First-principles data

With r²SCAN, we obtain for HfPtAl intermetallic in No. 189 an E_f of -1.11 eV atom⁻¹.

Calculations on Li5TiN3 in I-4m2 with r²SCAN yield a volume of 9.9 Å3/atom.

Calculations on rubidium gadolinium vanadium oxide (Rb3GdV2O8) in No. 164 with r²SCAN yield a volume of 17.7 Å3/atom.

Calculations on strontium iron phosphide (SrFe2P2) in No. 139 with GGA-PBE yield a net spin moment of 0.00 μB/atom.

With GGA-PBEsol, we obtain for LiLuRh2 in Fm-3m a calculated density of 10.56 g/cm³ and a DOS(EF) of 0.38 per eV per atom.

With r²SCAN, we obtain for ThCr2Si2-type BaPd2As2 in No. 139 (nonmagnetic calculation) a calculated density of 7.80 g/cm³, an atomization energy per atom of 4.02 eV atom⁻¹ and a DOS(EF) of 0.425 per eV per atom.

Calculations on BaSrTiSnO6 in No. 47 with GGA-PBEsol yield a volume of 13.0 Å3/atom.

Calculations on B1 KBr (1.5 GPa) with GGA-PBEsol yield a volume of 32.5 Å3/atom. Measurements on KBr (Fm-3m) at ambient pressure find a volume of 35.94 Å³/atom (diffraction).